First-principles data

Ba2LaS3 (P-3m1) by PET-OMat-S (machine-learned potential) -> bulk modulus B_0 52 GPa
tetragonal CoTa2 (1 1 0) surface (No. 140), terminated by 2 Ta over Ta and, on the other side, terminated by Ta over 2 Co by r2SCAN meta-GGA -> surface energy γ̄ (mean of top and bottom surfaces) 3.01 J m-2, mean surface stress (f_xx + f_yy)/2 (tension positive) 2.8 N/m
tetragonal Sn4GeTe5 (No. 79) by DFT (PBEsol) -> C33 112.3 GPa, C44 12.00 GPa, Poisson's ratio from the Hill-averaged bulk and shear moduli 0.240, v_L (polycrystal) 3.504 km/s, transverse wave speed c_T in a polycrystalline solid 2.048 km/s, Θ_D (elastic) 217.2 K; vs lab value: Sn0.8Ge0.2Te (alloy, NaCl type, Fm-3m): Debye temperature 130 K (powder, effective value for Sn atoms, cubic phase, p-type, Mössbauer recoilless fraction)
TiNiB4 (P6/mmm) by r2SCAN meta-GGA -> reflectance at 450 nm 44 %, reflectance at 550 nm 46 %, reflectance at 633 nm 50 %, reflectance at 650 nm 51 %
monoclinic VMn5O12 (No. 12) by r2SCAN+U+rVV10 -> mean Bader basin volume V_Bader of Mn 6.8 Å^3, mean Bader basin volume V_Bader of V 6.8 Å^3, mean Bader basin volume V_Bader of O 12.4 Å^3
hexagonal CoCaOS (No. 186) by r2SCAN meta-GGA (remark: without LO-TO splitting) -> highest-frequency Γ mode without LO–TO splitting 645 cm-1
orthorhombic SrSi2B2O8 (No. 62), at a temperature of 300 K by r2SCAN meta-GGA -> 3rd-order/2nd-order force ratio in percent for thermal displacements with classical statistics 12, Γ_4ph as a percentage of Γ_total for heat-carrying phonons 10, percentage contribution of tunneling to thermal conductivity 11
rhombohedral RuAgCa2O6 (No. 146) by r2SCAN meta-GGA (remark: without LO-TO splitting) -> highest-frequency Γ mode without LO–TO splitting 599 cm-1
tetragonal TiSrO3, V_Sr-Mg_Ti pair by HSE06 hybrid DFT (remark: sensitive to the host's soft mode; the perfect host can distort, which the reference lacks; the host may rearrange around Mg_Ti–v_Sr(0); Mg_Ti–v_Sr(-4) may not be converged) -> trap level E_t − E_v (0/4-) 0.85 eV
Au10In3 (P63/m) by r2SCAN meta-GGA -> DOS(E_F) (with SOC) 0.30 per eV per atom
cubic Al3GaAs4 (No. 215), under biaxial strain of -1.5% in the (001) plane by HSE06 hybrid DFT -> calculated band-gap energy 1.91 eV; vs lab value: unstrained Ga0.25Al0.75As (alloy, F-43m): band gap 2.0 eV (300 K, indirect, Schottky barrier photoresponse)
BiGeF7 (P21), electrons by r2SCAN + spin-orbit coupling -> Seebeck coefficient (1e+18 cm⁻³ doping, 600 K) -644 μV/K, Seebeck coefficient (1e+19 cm⁻³ doping, 600 K) -447 μV/K, Seebeck coefficient (1e+20 cm⁻³ doping, 600 K) -258 μV/K, Seebeck coefficient (1e+21 cm⁻³ doping, 600 K) -117 μV/K
cubic GaNiCr4S8 (No. 216) by r2SCAN meta-GGA (remark: doubtful: the run may have ended in a false, metastable or unconverged electronic or spin state) -> ΔH_f -0.97 eV/atom
orthorhombic MoW5 (0 1 0) surface (No. 65) by r2SCAN+rVV10 -> WF 4.89 eV
trigonal PtSrSbO6 (No. 149) by r2SCAN meta-GGA -> ΔH_f -1.59 eV/atom
cubic SnGaNb6 (No. 200) by r2SCAN meta-GGA -> DOS(E_F) (with SOC) 1.19 per eV per atom
La2TaNbO8 (P2), +0.75% shear strain between [100] and [010] by HSE06 hybrid DFT -> calculated smallest direct gap 5.375 eV, harmonic mean of the directional hole effective masses 1.777 m0, energy relative to the unstrained structure 0.139 meV per atom, shear stress 0.431 GPa
hexagonal MgTe (No. 187) by r2SCAN meta-GGA -> average volume per atom 27.7 A^3/atom; vs lab value: MgTe (P63mc): volume 33.00 Å³/atom (diffraction)
monoclinic Al2Y4O9 (No. 14), V_Y, atomic position 4e: 0.34, 0.13, 0.94 by HSE06 hybrid DFT (remark: further charges may be stable) -> trap level E_t − E_v (2+/1+) 0.97 eV, trap depth E_c − E_t (2+/1+) 5.06 eV, trap level E_t − E_v (1+/0) 1.64 eV, trap depth E_c − E_t (1+/0) 4.40 eV, trap level E_t − E_v (0/3-) 1.78 eV, trap depth E_c − E_t (0/3-) 4.25 eV
tetragonal Zn2Pd2La4BC (No. 139), +2.4% uniaxial deformation along [100], cell otherwise fixed by HSE06 hybrid DFT -> calculated band-gap energy 0.00 eV
rhombohedral Hg2AgLiBr6 (No. 148) by r2SCAN+rVV10 -> electric field gradient V_zz at Li 0.00 ×10²¹ V/m², electric field gradient V_zz at Br 34.1 ×10²¹ V/m², asymmetry parameter of the electric field gradient at Br 0.45, Br quadrupolar coupling constant C_Q (absolute value) 255 MHz
orthorhombic Co5FeMn6 (No. 71) by HISS -> DOS near E_F (about ±0.4 eV) 0.499 states/eV per atom, spin polarisation in the vicinity of the Fermi level -66.46 %, maximum spin magnetic moment on a single atom 3.663 Bohr magnetons
monoclinic In2Zn3F8 (No. 12), free carriers (electrons) by HSE06 + spin-orbit coupling -> Seebeck coefficient (1e+18 cm⁻³ doping, 300 K) -581 μV/K, Seebeck coefficient (1e+19 cm⁻³ doping, 300 K) -384 μV/K, Seebeck coefficient (1e+20 cm⁻³ doping, 300 K) -199 μV/K, Seebeck coefficient (1e+21 cm⁻³ doping, 300 K) -66 μV/K
MgCu4Au (F-43m) by r2SCAN meta-GGA -> unscreened plasma energy of the conduction electrons 6.13 eV, plasmonic FOM (−Re ε/Im ε) at 633 nm 1.3, solar energy absorption of an opaque layer 24 %, daylight transmission at 10 nm thickness 33 %, average imaginary part of the interband relative permittivity (800–2500 nm) 49
Sr2CuAu (P21/m) by r2SCAN meta-GGA -> daylight transmission at 10 nm thickness 40 %, width of the photon-energy range with hyperbolic dispersion 0.00 eV, average imaginary part of the interband relative permittivity (800–2500 nm) 23
triclinic Hf2Te3 (No. 2) by r2SCAN+rVV10 -> Fermi-level DOS projected onto Hf 5d orbitals (per eV per Hf atom) 0.93, Fermi-level DOS projected onto Te 5s orbitals (per eV per Te atom) 0.007, Fermi-level DOS projected onto Te 5p orbitals (per eV per Te atom) 0.10
tetragonal PbMgNa2Se4 (No. 82), pressure: 1 GPa by DFT (PBEsol) (remark: doubtful: it relaxed to a cell whose proportions differ from the given one's by over 8%) -> average volume per atom 27.5 A^3/atom
SrCaMgWO6 (Pc) by r2SCAN+U, scaled to measurement (remark: relaxed in a mixed state, so perhaps too high) -> r2SCAN+U-derived photon energy of Mn(II) emission 1.53 eV
monoclinic Ac2PrRb3Se6 (No. 12) by r2SCAN+rVV10 (remark: 4f levels left out) -> E_above_hull 4 meV per atom, density 5.26 g/cc
tetragonal Rh4MnHf5 (1 1 0) surface (No. 123), t_film = 6.8 Å by DFT (PBEsol) -> average nearest-neighbor distance 2.702 angstrom, height difference between the highest and lowest nuclei in the film 4.710 angstrom, smallest interatomic separation 2.629 angstrom
In2SiS3 (P-1) by HSE06 + spin-orbit coupling -> undoped conductivity σ divided by scattering time τ at 900 K 0.00017 ×10¹⁸ per Ω m s
L10 PdCo by r2SCAN meta-GGA -> ΔH_f 0.06 eV/atom